## Sc₄Ru₇Si₂As₄ (I4/mmm, no. 139)
r2SCAN results
ρ: 7.87 g cm⁻³
energy above the convex hull of competing phases: 67 meV atom⁻¹
crystal binding energy relative to isolated atoms: 5.62 eV per atom
N(EF): 0.28 per eV per atom

## In (Cmce, no. 64)
r2SCAN results
volume per atom: 29 Å³ per atom
observed: In (I4/mmm): volume = 26.14 Å³/atom (diffraction)